Calculated properties

Q: What does DFT (r2SCAN) give for Hf4GaAsN2 (P-6m2)?
A: The C11 is 292 GPa, the C12 is 97.0 GPa, the C13 is 124 GPa, the C33 is 309 GPa and the C44 is 137 GPa.

Task: estimate the r2SCAN+U result for triclinic Mg2 Mn1 O6 V1 (P1, No. 1).
Answer: μ_Mn 3.21 μB and μ_V 0.20 μB

Q: What does r2SCAN with HSE06 band edges give for the Cd$_{i}$ defect in cubic Cd1 Cl8 Na6 (Fm$\bar{3}$m, No. 225) (remark: further charges may be stable)?
A: The transition level ε(+2/+1) measured from the VBM is 3.42 eV, the transition level ε(+2/+1) measured down from the CBM is 2.17 eV, the transition level ε(+1/0) measured from the VBM is 3.66 eV and the transition level ε(+1/0) measured down from the CBM is 1.93 eV.

Task: estimate the r2SCAN+U result for Sr2FeAl3O8 (P21).
Answer: separation of the two highest valence bands in the VBM spin channel 0.03 eV

Task: estimate the r2SCAN+rVV10 result for CoSn (0001) on top of Al (111), fit 2.
Answer: work of separation (WoS) 3.43 J/m^2, shortest film–substrate distance 2.30 Å and ΔΦ (CoSn relative to Al) 0.569 eV

Q: What does DFT (r2SCAN) give for the hexagonal Pd1 Sn1 Y1(11$\bar{2}$1) surface (P$\bar{6}$2m, No. 189) (PdSn-terminated, with Y beneath)?
A: The workfunction is 4.20 eV.

Task: estimate the r2SCAN+rVV10 result for glassy Si$_{0.684}$N$_{0.316}$:H (21 at.% H, 2.555 g/cm3) (remark: a learned potential made the glass).
Answer: harmonic phonon specific heat at 100 K 0.243 J g⁻¹ K⁻¹, harmonic phonon specific heat at 150 K 0.410 J g⁻¹ K⁻¹, harmonic phonon specific heat at 200 K 0.556 J g⁻¹ K⁻¹, harmonic phonon specific heat at 250 K 0.677 J g⁻¹ K⁻¹, harmonic phonon specific heat at 300 K 0.775 J g⁻¹ K⁻¹ and harmonic phonon specific heat at 400 K 0.918 J g⁻¹ K⁻¹

Task: estimate the r2SCAN+rVV10 with HSE06 band edges result for the Nb$_{Sn}$ defect in 1T-tin diselenide (P$\bar{3}$m1, No. 164).
Answer: photoluminescence linewidth at 300 K for recombination of a valence-band hole with the defect in charge state 0 0.25 eV

Task: estimate the DFT (r2SCAN) result for tetragonal Y1 Zn4 (I4/mmm, No. 139).
Answer: C$_{abs}$/V of a small sphere in water (400–700 nm) 25 μm²/μm³ and C$_{abs}$/V of a small sphere in water (700–1350 nm) 3.6 μm²/μm³

Q: What does PBEsol+SOC give for L12 TaRh$_3$ (Pm$\bar{3}$m, No. 221) (under uniaxial strain of -3.6% in the [110] direction)?
A: The frequency of the lowest Γ-point optical mode (negative values denote imaginary frequencies) is 127.5 cm⁻¹.

Task: estimate the DFT (r2SCAN) result for Ba3Ag9In2 (Immm).
Answer: volume per atom 25.0 A^3/atom

Task: estimate the r2SCAN+rVV10 result for the monoclinic B5 Ge1 Si1(021) surface (C2, No. 5) (remark: may be polar).
Answer: surface energy γ 2.66 J/m^2

Task: estimate the DFT (r2SCAN) result for tetragonal Ba2 Ga3 Pd4 Sn1 (P$\bar{4}$m2, No. 115).
Answer: calculated bandgap energy 0.00 eV

Q: What does r2SCAN with HSE06 band edges give for the Va$_{Tl}$ defect in orthorhombic S3 Ta1 Tl1 (Pnma, No. 62) (optimal growth conditions for forming the defect) (remark: further charges may be stable)?
A: The formation energy at the VBM for charge state 0 is 0.90 eV and the formation energy at the VBM for charge state -1 is 0.91 eV.

Q: What does DFT (r2SCAN) give for gamma-Cu$_5$Zn$_8$?
A: The temperature coefficient of resistivity at 300 K is 0.35 % per K, the specific electrical resistance at 77 K is 1.2 μΩ·cm, the ρ$_{wire}$ (8 nm, 300 K, best of three axes) is 32 μΩ·cm, the current-weighted carrier mean free path ℓ (300 K) is 25 nm, the transport relaxation time τ$_{tr}$ (Drude model, 300 K) is 20 fs and the electronic thermal conductivity from the Wiedemann–Franz law at 300 K is 110 W/m-K.

Task: estimate the r2SCAN+U result for NaNp2Cl8 (C2/m).
Answer: saturation magnetic polarisation J$_s$ 0.25 T

Q: What does r2SCAN+rVV10 give for a Cr (110)/CaCO$_3$ (10$\bar{1}$4) (calcite structure) stack (remark: this method failed its lab check)?
A: The interfacial cleavage energy is 0.89 J/m^2, the work of adhesion W$_{ad}$ (at most 2γ_metal) is 0.89 J/m^2 and the angle of contact is 136 deg.

Task: estimate the DFT (r2SCAN) result for orthorhombic Mn2 O5 Sr2 (Pbam, No. 55).
Answer: site magnetic moment (max.) 3.06 μB, saturation magnetic polarisation J$_s$ 0.00 T and E(lowest non-FM order) − E(FM) -82 meV per magnetic atom
As measured, it has an ordered moment of 3.44 μB (for Mn, at 20 K, by neutron diffraction, on a powder).

Q: What does r2SCAN with HSE06 band edges give for the Cd$_{Hg}$ defect in rhombohedral Cd1 Hg1 O2 (R$\bar{3}$m, No. 166) (assuming phase equilibrium with the bulk decomposition products)?
A: The formation energy at the VBM for charge state 0 is 1.10 eV.

Task: estimate the DD-RSH-CAM result for the Va$_{O}$ defect in ecandrewsite (zinc metatitanate) (remark: further charges may be stable).
Answer: transition level ε(+2/0) measured from the VBM 4.20 eV, transition level ε(+2/0) measured down from the CBM 1.86 eV and transition level ε(0/−1) measured from the VBM 4.37 eV

Q: What does DFT (r2SCAN) give for orthorhombic Fe2 Si3 Y1 (Cmcm, No. 63)?
A: The largest magnetic moment from the spin density integrated over an atomic sphere is 1.52 μB.

Task: estimate the r2SCAN with HSE06 band edges result for N on O's site in Rb4ThMo4O16 (C2/c) (site 8f at 0.06 0.44 0.37) (remark: further charges may be stable).
Answer: zero-phonon line energy E$_{ZPL}$ for capture of an electron by the defect with charge 0 3.12 eV, Franck–Condon shift for electron capture at charge 0 1.09 eV, avg. phonon energy (e⁻ capture at q = 0) 69 meV, lower limit of the Huang-Rhys parameter for electron capture at q = 0 15.7, classical barrier for nonradiative electron capture in the 0 charge state 0.95 eV and E$_{em}$ (radiative e⁻ capture, initial charge 0) 2.03 eV

Q: What does r2SCAN+rVV10 with HSE06 band edges give for the Si$_{Al}$ defect in chalcopyrite lithium aluminum telluride?
A: The zero-phonon line for hole capture in charge state 0 is 1.88 eV, the structural relaxation energy after a defect of charge 0 captures a hole is 0.37 eV, the mean phonon energy E$_{ph}$ for capture of a hole by the 0 charge state is 24 meV, the Huang–Rhys factor (lower bound) for hole capture in the 0 charge state is 15.4, the classical barrier for nonradiative hole capture in charge state 0 is 1.54 eV and the luminescence peak if a centre of charge 0 captures a hole radiatively is 1.51 eV.

Q: What does hybrid DFT (HSE06) give for orthorhombic Ir3 Rh1 Sn2 (Pmn2$_1$, No. 31)?
A: The density of states within about 0.4 eV of the Fermi energy is 0.393 states/eV per atom and the enthalpy of mixing ΔH$_{mix}$ from the Pnma end members Rh$_2$Sn and Ir$_2$Sn is 3.618 meV/atom.

Q: What does DFT (r2SCAN) give for cubic Ni4 Sb4 Sr3 (I$\bar{4}$3m, No. 217)?
A: The E$_f$ is -0.59 eV atom⁻¹.

Task: estimate the DFT (r2SCAN) result for delafossite YCuO$_2$ (R$\bar{3}$m, No. 166).
Answer: rms thermal displacement of Y atoms parallel to c at 298 K 0.109 Å, r.m.s. amplitude of thermal vibration of Y transverse to the c-axis at T = 298 K 0.067 Å, rms thermal displacement of Cu atoms parallel to c at 298 K 0.075 Å, r.m.s. amplitude of thermal vibration of Cu transverse to the c-axis at T = 298 K 0.131 Å, rms thermal displacement of O atoms parallel to c at 298 K 0.079 Å and r.m.s. amplitude of thermal vibration of O transverse to the c-axis at T = 298 K 0.089 Å

Task: estimate the DFT (r2SCAN) result for melt-quenched amorphous Fe–Zr–Ni–B (69 at.% Fe, 13 at.% Zr, 11 at.% Ni and 7 at.% B) (remark: a learned potential made the glass).
Answer: harmonic phonon specific heat at 100 K 0.233 J g⁻¹ K⁻¹, harmonic phonon specific heat at 150 K 0.313 J g⁻¹ K⁻¹, harmonic phonon specific heat at 200 K 0.354 J g⁻¹ K⁻¹, harmonic phonon specific heat at 250 K 0.377 J g⁻¹ K⁻¹, harmonic phonon specific heat at 300 K 0.392 J g⁻¹ K⁻¹ and harmonic phonon specific heat at 400 K 0.407 J g⁻¹ K⁻¹

Q: What does DFT (r2SCAN) give for monoclinic Er2 O6 W1 (P2/c, No. 13)?
A: The C46 is -4.3 GPa.

Task: estimate the DFT (r2SCAN) result for tetragonal Ag2 Ir1 Mg2 (I4/mmm, No. 139).
Answer: avg. Bader charge (Mg) 1.60 e, avg. Bader charge (Ir) -2.14 e and avg. Bader charge (Ag) -0.53 e

Task: estimate the DFT (r2SCAN) result for trigonal O6 Sr1 Te2 (P312, No. 149).
Answer: tellurium 5s occupation number per atom 1.2, band center ε_5s − E$_{VBM}$ of occupied Te states -9.56 eV, tellurium 5p occupation number per atom 1.5, band center ε_5p − E$_{VBM}$ of occupied Te states -6.13 eV, oxygen 2p occupation number per atom 5.0 and band center ε_2p − E$_{VBM}$ of occupied O states -3.62 eV

Q: What does DFT (r2SCAN) give for tetragonal Cr1 Cu1 In2 Rh4 (P4/mmm, No. 123)?
A: The chromium 3d occupation number per atom is 4.8, the occupied Cr 3d band centre relative to E$_F$ is -2.08 eV, the rhodium 4d occupation number per atom is 8.4, the occupied Rh 4d band centre relative to E$_F$ is -2.33 eV, the copper 3d occupation number per atom is 9.7 and the occupied Cu 3d band centre relative to E$_F$ is -2.16 eV.

Task: estimate the DFT (r2SCAN) result for tetragonal Ga2 Sb1 Y5 (I4/mcm, No. 140).
Answer: yttrium 4d occupation number per atom 2.0, occupied Y 4d band centre relative to E$_F$ -1.78 eV, gallium 4s occupation number per atom 1.2, occupied Ga 4s band centre relative to E$_F$ -6.32 eV, gallium 4p occupation number per atom 2.5 and occupied Ga 4p band centre relative to E$_F$ -1.68 eV